In₂AgNiCu [Cm, monoclinic] was studied in PET-OMat-S (machine-learned potential), where its atomic volume equals 18.1 Å3/atom.

Within DFT (r2SCAN), Zr2NS [P63/mmc] is found to have an atomic volume of 15.0 Å3/atom.

Sn₃S₅Te [P3m1, trigonal] was studied in r²SCAN+D3(BJ), where its atomic volume equals 24.4 Å3/atom.

Within MS-PBEl, Ru₂BaSb₂ [I4/mmm, tetragonal] is found to have an atomic volume of 24.1 Å3/atom.

Ni₄PtPd₂Fe [Pmmm, orthorhombic] was studied in DFT (PBEsol), where its atomic volume equals 12.3 Å3/atom.

Within DFT (r2SCAN), Mg3In2Sn3 [Immm] is found to have an atomic volume of 24.1 Å3/atom.

GaIrZrMg [F4̄3m, cubic] was studied in vdW-DF, where its atomic volume equals 17.4 Å3/atom.

InCdSeI [R3m, rhombohedral] was studied in r²SCAN+rVV10, where its atomic volume equals 33.2 Å3/atom.

Within vdW-DF-cx, CaC2 [I4/mmm] is found to have an atomic volume of 15.5 Å3/atom. When CaC2 (P-1) is measured, the volume is 16.32 Å³/atom (diffraction).

Au₃PtBa₂ [Pmm2, orthorhombic] was studied in DFT (r2SCAN), where its atomic volume equals 27.8 Å3/atom.

Within PBE0, ordered Cd₀.₁₈₇₅Zn₀.₈₁₂₅O [Pmm2, orthorhombic] is found to have an atomic volume of 12.6 Å3/atom.

Within r²SCAN+U, NaFeO2 [Pna21] is found to have an atomic volume of 13.6 Å3/atom. Experimentally, it has a volume of 13.60 Å³/atom (diffraction).